Experimental results

As measured, K3Th2Cu3S7 (Pbcn, 60 atoms per cell, 273 K, diffraction) is found to have a unit cell volume of 1400 Å³. SiO2 (α-cristobalite, P41212, 12 atoms per cell) was studied experimentally, and its unit cell volume equals 171 Å³. Be3Al2(SiO3)6 (beryl, P6/mcc, 58 atoms per cell) was studied experimentally, and its unit cell volume equals 676 Å³. As measured, HgAs2O6 (PbSb2O6 type, P-31m, 9 atoms per cell) is found to have a unit cell volume of 101 Å³. PH9C2SN4O4 (P-1, 42 atoms per cell, 295 K, diffraction) was studied experimentally, and its unit cell volume equals 434 Å³. TbB4 (ThB4 type, P4/mbm, 20 atoms per cell, single crystal, neutron diffraction) was studied experimentally, and its unit cell volume equals 205 Å³. As measured, K6Nb6Ge4O26 (hexagonal, P-62m, Z = 1, X-ray powder diffraction) is found to have a unit cell volume of 594 Å³. As measured, AgSbF6 (Ia-3, Z = 8, single crystal, single-crystal X-ray diffraction) is found to have a unit cell volume of 941 Å³. As measured, RbLaS2 (α-NaFeO2 type, R-3m, hexagonal axes, 12 atoms per cell, X-ray diffraction) is found to have a unit cell volume of 365 Å³. As measured, Cs5V5FeCl6O13 (P4/nmm, 60 atoms per cell, 293 K, diffraction) is found to have a unit cell volume of 1260 Å³. GaMo3 (Pm-3n, 8 atoms per cell, 30 K, diffraction) was studied experimentally, and its unit cell volume equals 120 Å³. As measured, ThN (NaCl-type, Fm-3m, 8 atoms per cell, 298 K, recommended average) is found to have a unit cell volume of 137 Å³. As measured, Mo3Sn (A15, Pm-3n, Z = 2) is found to have a unit cell volume of 132 Å³. As measured, LuCuW2O8 (P2/c, 24 atoms per cell, diffraction) is found to have a unit cell volume of 288 Å³. PuFe2 (Fd-3m, Z = 8) was studied experimentally, and its unit cell volume equals 366 Å³. VIr (tetragonally distorted CsCl type, P4/mmm, 2 atoms per cell) was studied experimentally, and its unit cell volume equals 28 Å³. Co3O4 (spinel, Fd-3m, 56 atoms per cell) was studied experimentally, and its unit cell volume equals 529 Å³. As measured, Na2Te2O5 (C2/c, 72 atoms per cell, diffraction) is found to have a unit cell volume of 1080 Å³. As measured, TlS (tetragonal, I4/mcm, Z = 8) is found to have a unit cell volume of 412 Å³. As measured, Cu2Te2Cl2O5 (P-4, 22 atoms per cell, 25 K, Rietveld refinement of powder neutron diffraction) is found to have a unit cell volume of 364 Å³. As measured, WAl12 (WAl12 type, Im-3, 26 atoms per cell) is found to have a unit cell volume of 436 Å³. As measured, CuH6SO7 (Cc, Z = 4, 100 K, diffraction) is found to have a unit cell volume of 530 Å³. As measured, Ni2B (I4/mcm, Z = 4, diffraction) is found to have a unit cell volume of 105 Å³. As measured, Cr2As (Cu2Sb type, P4/nmm, Z = 2) is found to have a unit cell volume of 82 Å³. Ag2PS3 (P212121, 48 atoms per cell, diffraction) was studied experimentally, and its unit cell volume equals 970 Å³. GdMn2O5 (Pbam, Z = 4, diffraction) was studied experimentally, and its unit cell volume equals 357 Å³. DyOBr (tetragonal layered, DyOCl-type, P4/nmm, 6 atoms per cell, 300 K, powder X-ray diffraction) was studied experimentally, and its unit cell volume equals 122 Å³. As measured, K2B10H6O19 (P-1, Z = 2, 100 K, diffraction) is found to have a unit cell volume of 772 Å³. LiFeMo2O8 (P-1, 24 atoms per cell, 173 K, diffraction) was studied experimentally, and its unit cell volume equals 315 Å³. MnO (rocksalt, Fm-3m, Z = 4, 300 K, diffraction) was studied experimentally, and its unit cell volume equals 88 Å³. As measured, C8H6FNO (P21, Z = 2, 180 K, diffraction) is found to have a unit cell volume of 346 Å³. As measured, Bi2Rb (C15 Cu2Mg type, Fd-3m, Z = 8) is found to have a unit cell volume of 885 Å³.